r2SCAN gives Ta2MoMn [P4/mmm] a formation energy of -0.11 eV atom⁻¹.
SevenNet-0+D3(BJ) (machine-learned potential) predicts that Ga2CdAsPO7 [R3] has a formation energy of -1.57 eV atom⁻¹.
PBEsol predicts that ZnAg3Sc4 [P4/mmm] has a formation energy of -0.33 eV atom⁻¹.
r²SCAN+U predicts that PuNiBiO6 [P-31c] has a formation energy of -1.77 eV atom⁻¹.
r²SCAN+U predicts that Ni6OF11 [Pm] has a formation energy of -2.15 eV atom⁻¹.
r²SCAN+rVV10 predicts that C12H12CuN12 [C2/c] has a formation energy of 0.12 eV atom⁻¹.
r²SCAN+rVV10 predicts that AuCs3S [Pnma] has a formation energy of -0.84 eV atom⁻¹.
r²SCAN+rVV10 gives FrAg2CuSe2 [C2/m] a formation energy of -0.46 eV atom⁻¹.
r2SCAN predicts that Sr-122 [I4/mmm] has a formation energy of -0.64 eV atom⁻¹.
r2SCAN gives Hf4Se [I-42d] a formation energy of -0.47 eV atom⁻¹.
r2SCAN gives NiMg4Ca2Se7 [R-3m] a formation energy of -1.49 eV atom⁻¹.
r2SCAN gives KTi10O2N9 [R-3m] a formation energy of -2.08 eV atom⁻¹.
r2SCAN predicts that Ir2ScY [Cmmm] has a formation energy of -0.93 eV atom⁻¹.
r²SCAN+U predicts that KVC2O6 [P-1] has a formation energy of -1.97 eV atom⁻¹.
r2SCAN predicts that Ni8Pt4Co [C2/m] (remark: doubtful: it includes the strain energy of another functional's geometry) has a formation energy of -0.08 eV atom⁻¹.
r2SCAN gives SnPO4 [C2/m] a formation energy of -2.09 eV atom⁻¹.
MACE-MPA-0 (machine-learned potential) predicts that Ga4SiO8 [C2/m] has a formation energy of -2.17 eV atom⁻¹.
r2SCAN gives Sn2Pt2Rh4B [I4/mmm] a formation energy of -0.43 eV atom⁻¹.
r2SCAN predicts that GaZn2NiLa [P4/mmm] has a formation energy of -0.40 eV atom⁻¹.
r2SCAN gives Ho6WO12 [R-3] a formation energy of -3.69 eV atom⁻¹.
r2SCAN gives Cm2O3 [P-3m1] a formation energy of -3.49 eV atom⁻¹.
r2SCAN predicts that Ru3FeMg6 [R32] has a formation energy of -0.05 eV atom⁻¹.
PBEsol gives Pb3Ag2Zn2P4 [P-3m1] a formation energy of 0.01 eV atom⁻¹.
r2SCAN predicts that Al3Ir4Fe [P4/mmm] has a formation energy of -0.82 eV atom⁻¹.
r²SCAN+D3(BJ) predicts that Zr4S2Te5Se [P1] has a formation energy of -1.32 eV atom⁻¹.
rSCAN gives MoWTaAg [Pmmm] a formation energy of 0.40 eV atom⁻¹.
r2SCAN predicts that CuLiO [I4/mmm] has a formation energy of -1.30 eV atom⁻¹. Measurements on it find a formation enthalpy of -391.1 kJ/mol, or -1.351 eV/atom (powder, 298 K, HCl solution calorimetry at room temperature).
r2SCAN gives Ga2SrGeSiO8 [C2/c] a formation energy of -2.47 eV atom⁻¹.
r2SCAN predicts that SnPdGe [C2/m] has a formation energy of -0.31 eV atom⁻¹.
SevenNet-l3i5 (machine-learned potential) gives TaZrCa2O6 [Fm-3m] a formation energy of -2.91 eV atom⁻¹.
r2SCAN predicts that SrSiN2 [P21/c] has a formation energy of -1.39 eV atom⁻¹.
PBEsol predicts that Pd4ZrHf2As4 [I-42m] has a formation energy of -0.69 eV atom⁻¹.